Computed values

[r2SCAN] monoclinic ordered K2Mg0.5Zn0.5Sn [#12]: r2SCAN Eg w/o SOC = 0.39 eV
[r2SCAN] orthorhombic SrCaZnSbP [#36]: r2SCAN Eg w/o SOC = 0.37 eV
[r2SCAN] triclinic C3H20Cl2N2O5Pt [#2]: r2SCAN Eg w/o SOC = 2.40 eV
[r2SCAN] orthorhombic TiP2Se6 [#43]: r2SCAN Eg w/o SOC = 1.29 eV
[r2SCAN] eulytite (Bi4Si3O12): r2SCAN Eg w/o SOC = 4.57 eV; vs experiment: optical gap 4.35 eV (single crystal, transmission cut-off wavelength)
[r2SCAN] Ca2SI2 [R-3m]: r2SCAN Eg w/o SOC = 3.10 eV
[r2SCAN] monoclinic K2CaThSe4 [#10]: r2SCAN Eg w/o SOC = 2.41 eV
[r2SCAN] monoclinic CsRbInCl3 [#12]: r2SCAN Eg w/o SOC = 1.68 eV
[r2SCAN] ZnSiO3 [Pbca]: r2SCAN Eg w/o SOC = 4.20 eV
[r2SCAN] monoclinic KAcSnS4 [#11]: r2SCAN Eg w/o SOC = 2.66 eV
[r2SCAN] monoclinic BaNbF7 [#11]: r2SCAN Eg w/o SOC = 5.44 eV